MACE-MPA-0 (machine-learned potential) gives WCoGe in Pnma, #62 a bulk modulus of 239 GPa.

r2SCAN meta-GGA gives Ca2Pd2Au3 in C2/m a bulk modulus of 91 GPa.

r2SCAN+rVV10 predicts that NiCO3·5H2O in P1, #1 has a bulk modulus of 36 GPa.

r2SCAN meta-GGA gives Bi3NF6 in Pbcm a bulk modulus of 65 GPa.

Experiment gives CeO2 (Fm-3m) a bulk modulus of 220 GPa (powder, high-pressure synchrotron X-ray diffraction). AFQMC, under hydrostatic pressure gives ceria (CeO2) (on the r2SCAN structure) (remark: in a supercell of 6 atoms, carried to the infinite crystal by the RPA) a bulk modulus of 227 GPa.

r2SCAN meta-GGA predicts that CuAl3O6 in P-1, #2 has a bulk modulus of 240 GPa.

MACE-MPA-0 (machine-learned potential) predicts that LaAuOS in Cmme has a bulk modulus of 75 GPa.

r2SCAN meta-GGA predicts that DyRuAsO in P4/nmm has a bulk modulus of 117 GPa.

r2SCAN meta-GGA gives Hf3Ti2Sn3 in P6_3/mcm, #193 a bulk modulus of 124 GPa.

r2SCAN meta-GGA predicts that YCu2Ge2 in I4/mmm has a bulk modulus of 111 GPa.

When NaBrO3 (P213) is measured, the bulk modulus is 29.71 GPa (cubic, single crystal, 300 K, Hill average of single-crystal constants, adiabatic, ultrasonic pulse). AM05 gives NaBrO3 in P2_13, #198 a bulk modulus of 23 GPa.

r2SCAN meta-GGA predicts that AgAu5Zn4 in P4/mmm, #123 has a bulk modulus of 133 GPa.